Computed values

Compound  Space group  Method  Atomic volume [Å³ per atom]  experiment
hexagonal close-packed technetium  -  vdW-DF3-opt2  14.2  volume 14.30 Å³/atom (diffraction)
Au₂CdSiTe₄  I4̄2m  PET-OMAD-S (machine-learned potential)  30.4  -